Calculated properties

Formula & Symmetry & System & Theory & Result & experiment \\
\hline
NbIr & P4/mmm & +1.6% biaxial strain in the (110) plane, other dimensions held & PET-OMAD-S (machine-learned potential) & wavenumber of the lowest-lying optical phonon at the Brillouin zone centre (negative if imaginary) 135.2 1/cm & - \\
ordered InAs0.75Sb0.25 & P-4m2, no. 115 & - & r2SCAN & wavenumber of the lowest-lying optical phonon at the Brillouin zone centre (negative if imaginary) 40.72 1/cm; isotropic average of the lattice thermal conductivity tensor at 300 K 13.37 W/m-K; in-plane (⊥ c) lattice thermal conductivity at 300 K 14.33 W/m-K; lattice thermal conductivity parallel to c (300 K) 11.46 W/m-K; lattice thermal conductivity (κ_xx + κ_yy + κ_zz)/3 at 300 K with one isotope per element 13.41 W/m-K & - \\
Ag3CrS4 & P-43m, no. 215 & on the lattice of CrAg3Se4 & PET-OMat-S (machine-learned potential) & wavenumber of the lowest-lying optical phonon at the Brillouin zone centre (negative if imaginary) 41.78 1/cm & - \\
Al4NiCuRh6 & I4/mmm, no. 139 & -1.5% biaxial strain in the (100) plane & PBEsol & wavenumber of the lowest-lying optical phonon at the Brillouin zone centre (negative if imaginary) 64.52 1/cm & - \\
Fr6H2BrCl3 & Cm & +1.5% biaxial strain in the (100) plane & PBEsol & wavenumber of the lowest-lying optical phonon at the Brillouin zone centre (negative if imaginary) 21.55 1/cm; ⟨ε_∞⟩ 2.875; directionally averaged long-wavelength refractive index 1.696 & - \\
wurtzite ZnSe & P63mc & - & PBEsol+U & wavenumber of the lowest-lying optical phonon at the Brillouin zone centre (negative if imaginary) 51.70 1/cm; ⟨ε_∞⟩ 7.048; directionally averaged long-wavelength refractive index 2.655 & ZnSe (F-43m): electronic permittivity = 6.1 (300 K), refractive index = 2.44 (in the infrared) \\
RuCu2 & P-3m1 & - & HSE06 & wavenumber of the lowest-lying optical phonon at the Brillouin zone centre (negative if imaginary) 100.3 1/cm & - \\
β-trisilicon tetranitride & - & -0.75% uniaxial strain along [11-20] & PBEsol & wavenumber of the lowest-lying optical phonon at the Brillouin zone centre (negative if imaginary) 171.2 1/cm; ⟨ε_∞⟩ 4.314; directionally averaged long-wavelength refractive index 2.077 & unstrained Si3N4 (P63/m): electronic permittivity = 4; unstrained Si3N4 (β, P63/m): refractive index = 2.04 (single crystal, at 589 nm, along c, immersion) \\
Pb4CdSTe4 & R3m & - & PET-OMAD-S (machine-learned potential) & wavenumber of the lowest-lying optical phonon at the Brillouin zone centre (negative if imaginary) 30.81 1/cm & - \\
Rb3TaSe4 & I-43m & - & PBEsol & wavenumber of the lowest-lying optical phonon at the Brillouin zone centre (negative if imaginary) 36.77 1/cm & - \\
BiVNbTi & I4/mmm, no. 139 & - & PBEsol & wavenumber of the lowest-lying optical phonon at the Brillouin zone centre (negative if imaginary) 73.20 1/cm & - \\
Y2O2S & P-3m1 & on the lattice of Bi2O2S & MACE-MPA-0 (machine-learned potential) & wavenumber of the lowest-lying optical phonon at the Brillouin zone centre (negative if imaginary) 109.0 1/cm & - \\
InTi3N & Pm-3m, no. 221 & -2% biaxial strain in the (001) plane & LDA & wavenumber of the lowest-lying optical phonon at the Brillouin zone centre (negative if imaginary) 168.4 1/cm & - \\